First-principles data

Calculations on NbIn$_4$ in Im-3m, cubic with r2SCAN yield an average volume per atom of 28 Å³ per atom.
With r2SCAN, we obtain for a random solid solution of YNb$_{0.9}$Ta$_{0.1}$O$_4$ in C2/c, monoclinic an average volume per atom of 12 Å³ per atom.
Calculations on K$_2$LiNbO$_4$ in C2/m, monoclinic with r2SCAN yield an average volume per atom of 17 Å³ per atom.
Calculations on fluorite-type PtAl$_2$ in Fm-3m, cubic with LAK yield an average volume per atom of 17 Å³ per atom. In experiments on it, the volume is 17.20 Å³/atom (diffraction).